DFT results

YCI [C2/m, #12], two-dimensional crystal, thickness 1 layer by PBE+D3(BJ) => cleaving energy 0.28 J m⁻²
MgNa2Si [P6_3/mmc, #194] by r2SCAN => net magnetic moment μ 0.00 μB/atom
In3La [Pm-3m, #221] by PBEsol (remark: doubtful) => electron-phonon coupling parameter 0.466 [observed: electron–phonon coupling constant 0.44 (by McMillan's formula, from Tc and heat capacity)]
Ti2N2IBr [P21/m] by HSE06 => theoretical minimum direct band gap 0.51 eV
Zn2Ga2C3 [R3m] by PET-OMat-S (machine-learned potential) => frequency of the lowest Γ-point optical mode (negative values denote imaginary frequencies) 78.64 1/cm
NbZr2TaN4 [P-6m2, #187] by r2SCAN => frequency of the lowest Γ-point optical mode (negative values denote imaginary frequencies) 94.77 1/cm
PtPdGe2Se2 [P2_1, #4] by HSE06 => theoretical E_gap 0.45 eV
VMn2F6 [R3, #146] by r²SCAN+U => E_f -2.89 eV atom⁻¹
InLa2Ca2I5 [C2/m, #12] by optB86b-vdW => mass density 4.71 g/cc, energy relative to competing phases 89 meV/atom, DOS at E_F 0.07 per eV per atom
GaAlN2 [P4/mmm], +1.5% uniaxial strain along [110] by PBEsol => theoretical E_gap 0.99 eV
Sn4La2Li [Amm2, #38] by r2SCAN => E_f -0.73 eV atom⁻¹
ZrHf2C2N [P3m1, #156] by PET-OMAD-S (machine-learned potential) => volume 12.1 A^3/atom